DFT results

At the r2SCAN+U level, rhombohedral Ni2Fe3Sb(PO4)6 (R3) shows a B0 of 144 GPa.
According to r2SCAN, tetragonal Sr3SnCl8 (I4/mmm) has a B0 of 39 GPa.
At the SevenNet-l3i5 (machine-learned potential) level, In3Al2NSb4 (Imm2) shows a B0 of 43 GPa.
At the r2SCAN+U level, Ca2AlMoO5 (Cc) shows a B0 of 132 GPa.
According to r2SCAN+rVV10, monoclinic C5H13ClN2O2 (P21) has a B0 of 23 GPa.
According to PBEsol, orthorhombic Zr2Nb2CB3 (Cmmm) has a B0 of 223 GPa.
At the r2SCAN level, hexagonal IrGe (P63/mmc) shows a B0 of 207 GPa.
At the r2SCAN level, In2IrO6 (P321) shows a B0 of 165 GPa.
According to r2SCAN, SrRhAl4Si2 (P4/mmm) has a B0 of 95 GPa.
According to r2SCAN, Ta4NiAs (I422) has a B0 of 231 GPa.
At the r2SCAN level, La2CoNi3Si4 (P-4m2) shows a B0 of 122 GPa.
At the r2SCAN level, tetragonal BaAg2Au2 (I4/mmm) shows a B0 of 64 GPa.
At the r2SCAN level, monoclinic Y2Zr3N6 (C2/m) shows a B0 of 177 GPa.
According to WC, tetragonal ZnPbP2 (I-42d) has a B0 of 66 GPa.
At the rVV10 level, ReTiMoS6 (P3m1) shows a B0 of 54 GPa.
At the r2SCAN level, tetragonal SrRuAgP (P4/nmm) shows a B0 of 66 GPa.
According to r2SCAN, rhombohedral Mn3Ge2 (R-3m) has a B0 of 73 GPa.
At the r2SCAN+rVV10 level, Au2Bi2Sb (R-3m) shows a B0 of 81 GPa.
At the r2SCAN level, hexagonal W5N8 (P63/mmc) shows a B0 of 248 GPa.
At the r2SCAN+U level, tetragonal Ba3FeSbO7 (I4mm) shows a B0 of 102 GPa.
According to PBEsol, trigonal Y3Ag2Al (P-3m1) has a B0 of 73 GPa.
According to SevenNet-l3i5 (machine-learned potential), tetragonal CaAgBr4 (I4/mcm) has a B0 of 26 GPa.
At the r2SCAN level, monoclinic TlIn(CO3)2 (C2/c) shows a B0 of 57 GPa.
At the optB86b-vdW level, Hf2SnC MAX phase (P63/mmc) shows a B0 of 147 GPa. Experimentally, Hf2SnC (P63/mmc) has a bulk modulus of 169 GPa (211 MAX phase, hexagonal, powder, 300 K, high-pressure energy-dispersive XRD in DAC).